Computed values

crystal, symmetry, system, theory, remark, result, experiment
monoclinic CaBiCuS3, "P21/m, no. 11", -, r2SCAN, -, isochoric specific heat capacity (298 K) 0.346 J/g·K, -
rhombohedral CdAlAsSe, "R3m, no. 160", "As-on-Se antisite, in the growth that favours it most", r²SCAN+rVV10 with HSE06 band edges, further charges may be stable, formation energy with the Fermi level at midgap 0.51 eV, -
SrBi3CuS6, Pmc21, -, r2SCAN, without LO-TO splitting, ω_max(Γ) 299 cm-1, -
monoclinic SnF4, "P21/c, no. 14", -, HSE06, -, computed energy gap 5.90 eV, -
Sn5O6, P21/c, -, HSE06, -, computed lowest direct bandgap 2.16 eV; computed band gap in the presence of spin-orbit coupling 1.74 eV, -
orthorhombic NiRh2Cu, "Pmm2, no. 25", -, r²SCAN+SOC, -, Ni orbital magnetic moment (spin quantization axis along b) 0.055 Bohr magnetons; μ_orb of Ni (spins ∥ c) 0.054 Bohr magnetons; μ_orb of Cu (spins ∥ c) 0.004 Bohr magnetons, -
monoclinic Rb2Ce2US6, "C2/m, no. 12", -, r²SCAN+rVV10, -, atomic volume 31.5 Å³ per atom, -
tetragonal CaZn2Sn2, "P4/nmm, no. 129", -, r2SCAN, -, interband ε_2 at 3 eV 23; interband ε_2 at 5 eV 4.9, -
triclinic HfSnS3Se, "P-1, no. 2", "As-on-S substitution (site 1 of 3), 1 in 12", BEEF-vdW, -, total magnetization of the cell 0.919 Bohr magnetons; largest single-site spin moment (m_max) 0.220 Bohr magnetons, -
hexagonal Nb2Mn3Pd, "P63/mmc, no. 194", -, PBEsol, -, elastic stiffness coefficient c33 395.7 GPa; elastic stiffness coefficient c44 91.52 GPa; ν_H 0.319; longitudinal sound speed in the polycrystalline material 6.449 km s⁻¹; v_t (polycrystal) 3.322 km s⁻¹; Debye temperature from elastic wave velocities 466.2 K, -
zircon (ZrSiO4), -, Si vacancy defect neighboring a F-on-O substitution, HSE06, F_O–v_Si(+1) can rearrange into a lower defect; the host may rearrange around F_O–v_Si(+1); F_O–v_Si can rearrange into a lower defect, donor level (+1/0) above E_v 1.82 eV; donor level (+1/0) below E_c 4.63 eV, -
triclinic C5H5NICl, "P-1, no. 2", -, r²SCAN+rVV10, -, heat of formation -0.10 eV atom⁻¹, -
Ca4Al6O12Te, I-43m, at 300 K, r2SCAN, -, "lattice thermal conductivity 2.4 W m-1 K-1; lattice contribution to thermal conductivity in the isotopically pure limit 2.7 W m-1 K-1; lattice thermal conductivity including grain-boundary scattering (100 nm grains) 2.1 W m-1 K-1; lattice thermal diffusivity (D_lat) 1.4 mm²/s; isochoric heat capacity Cv 1.76 MJ/(m³ K); anharmonic linewidth/frequency (heat-capacity-weighted, %) 3.0", -
orthorhombic Gd3VO7, "C2221, no. 20", -, r2SCAN, -, θ_CW -19 K, -
Mg2Pd5ZnB2, P4/mbm, -, r2SCAN, -, Pd 4d PDOS per atom integrated over occupied states 9.3; occupied Pd 4d band center relative to the Fermi level -4.02 eV; Zn 3d PDOS per atom integrated over occupied states 10; occupied Zn 3d band center relative to the Fermi level -7.57 eV; B 2p PDOS per atom integrated over occupied states 2.6; occupied B 2p band center relative to the Fermi level -4.63 eV, -
tetragonal Ni2ZrGe2 (100) surface, "I4/mmm, no. 139", 5.7 Å film, r2SCAN, -, computed energy gap 0.00 eV, -
nevskite (BiSe), -, -, r²SCAN+SOC, "The undoped crystal's own electrons and holes change the coefficient by 10 μV/K or more up to 10²⁰ per cm³ at 300 K, up to 10²⁰ at 600 K and up to 10²¹ at 900 K, and the second set's often at heavier doping and lower temperature too. Those values, of which some even have their sign reversed, hang on the overlap, and on giving electrons and holes the same relaxation time. r2SCAN can close a real gap. HSE06 gives these bands no gap", intrinsic a-axis thermopower at 300 K -30 μV K⁻¹; intrinsic a-axis thermopower at 600 K -35 μV K⁻¹; intrinsic a-axis thermopower at 900 K -44 μV K⁻¹; intrinsic S_cc(300 K) 24 μV K⁻¹; intrinsic S_cc(600 K) -132 μV K⁻¹; intrinsic S_cc(900 K) -198 μV K⁻¹, -
cubic perovskite SrFeO3, -, +4.5% uniaxial strain along [001], r²SCAN+rVV10, -, magnetic moment 0.79 Bohr magnetons per atom, "unstrained SrFeO3 (Pm-3m): saturation moment per atom = 0.7 μB (in a saturating field, 4 K, pulsed-field magnetization along [111])"
orthorhombic BaYCuTeSe2, "Cmcm, no. 63", -, r²SCAN+rVV10, elastically unstable, mass per unit volume 5.68 g/cm³, -
monoclinic Cu2CdSiTe2S2, "C2, no. 5", -, HSE06, -, computed lowest direct bandgap 1.62 eV, -
trigonal HfTa2Cr8Al, "P3m1, no. 156", "Zr-on-Ta substitution (next to 12 Cr, 3 Hf and 1 Ta), 1 in 6", r2SCAN, -, density of states within about 0.4 eV of the Fermi energy 0.739 states/eV per atom, -
amorphous Ge0.28Te0.17Se0.55, -, -, r²SCAN+rVV10, a learned potential made the glass, harmonic phonon specific heat at 100 K 0.203 J/g·K; harmonic phonon specific heat at 150 K 0.241 J/g·K; harmonic phonon specific heat at 200 K 0.260 J/g·K; harmonic phonon specific heat at 250 K 0.271 J/g·K; harmonic phonon specific heat at 300 K 0.277 J/g·K; harmonic phonon specific heat at 400 K 0.283 J/g·K, -
modified spinel Zn2SiO4, -, -, MACE-MPA-0 (machine-learned potential), -, heat of formation -2.08 eV atom⁻¹, Zn2SiO4 (R-3): formation enthalpy = -1636.7 kJ/mol (298 K)
HfFe2Pd9, P-3m1, -, rSCAN, not the ground state, magnetic moment 0.73 Bohr magnetons per atom, -